Computed values

compound; symmetry; theory; result; lab value
NaAlSi; P4/nmm; r2SCAN; "energy above the hull (EAH) 0.0 meV per atom; atomization energy per atom 3.26 eV/atom; electronic density of states at the Fermi level N(E_F) 0.13 per eV per atom; unrenormalized Sommerfeld coefficient γ_0 0.90 mJ/(mol K²); volumetric mass density 2.10 g/cc"; Sommerfeld coefficient 2.169 mJ/(mol K²) (from 2.2 to 7 K, from the heat capacity, on a single crystal)
BiTiGeO6; P-31c; r2SCAN; "energy above the hull (EAH) 85 meV per atom; atomization energy per atom 5.12 eV/atom; electronic density of states at the Fermi level N(E_F) 0.28 per eV per atom; unrenormalized Sommerfeld coefficient γ_0 6.03 mJ/(mol K²); volumetric mass density 6.75 g/cc; ΔE_f with SOC -1.963 eV/atom"; -
NbNiRuPt; Pmmm; r2SCAN; "energy above the hull (EAH) 17 meV per atom; atomization energy per atom 6.21 eV/atom; electronic density of states at the Fermi level N(E_F) 0.38 per eV per atom; unrenormalized Sommerfeld coefficient γ_0 3.56 mJ/(mol K²); volumetric mass density 13.18 g/cc; ΔE_f with SOC -0.443 eV/atom"; -
NiIr; P-6m2; r2SCAN; "energy above the hull (EAH) 72 meV per atom; atomization energy per atom 5.84 eV/atom; electronic density of states at the Fermi level N(E_F) 1.16 per eV per atom; unrenormalized Sommerfeld coefficient γ_0 5.46 mJ/(mol K²); volumetric mass density 16.28 g/cc; ΔE_f with SOC 0.039 eV/atom"; -